{"formula": "Cu2ZnTiS4", "sg": "I-4", "xc": "r2SCAN meta-GGA", "bulk modulus [GPa]": 84, "shear modulus of elasticity [GPa]": 25, "elastic modulus (E) [GPa]": 67}
{"formula": "Ti₂CN", "sg": "R-3m, No. 166", "xc": "r2SCAN meta-GGA", "bulk modulus [GPa]": 281, "shear modulus of elasticity [GPa]": 208, "elastic modulus (E) [GPa]": 501, "experimental value": "Ti2CN (alloy, Fm-3m): Young's modulus = 430 GPa (sound velocity)"}
{"formula": "TbMnWO₆", "sg": "P2₁, No. 4", "xc": "r2SCAN+U", "bulk modulus [GPa]": 129, "shear modulus of elasticity [GPa]": 60, "elastic modulus (E) [GPa]": 157}
{"formula": "CaYMg₂", "sg": "Fm-3m, No. 225", "xc": "r2SCAN meta-GGA", "bulk modulus [GPa]": 36, "shear modulus of elasticity [GPa]": 21, "elastic modulus (E) [GPa]": 53}
{"formula": "zircon-type lutetium phosphate", "xc": "r2SCAN meta-GGA", "bulk modulus [GPa]": 163, "shear modulus of elasticity [GPa]": 76, "elastic modulus (E) [GPa]": 196, "experimental value": "bulk modulus = 169.3 GPa (Hill average of elastic constants measured by Brillouin scattering), shear modulus = 73.3 GPa (Hill average of elastic constants measured by Brillouin scattering), Young's modulus = 192.1 GPa (Hill average of elastic constants measured by Brillouin scattering)"}
{"formula": "RuB₃", "sg": "P-6m2, No. 187", "xc": "r2SCAN meta-GGA", "bulk modulus [GPa]": 298, "shear modulus of elasticity [GPa]": 179, "elastic modulus (E) [GPa]": 447}
{"formula": "Heusler Rh₂MnGe", "sg": "Fm-3m, No. 225", "xc": "r2SCAN meta-GGA", "bulk modulus [GPa]": 209, "shear modulus of elasticity [GPa]": 65, "elastic modulus (E) [GPa]": 178}
{"formula": "CsIn₃Al₂Te₈", "sg": "C2/m, No. 12", "xc": "r2SCAN+rVV10", "bulk modulus [GPa]": 22, "shear modulus of elasticity [GPa]": 13, "elastic modulus (E) [GPa]": 32}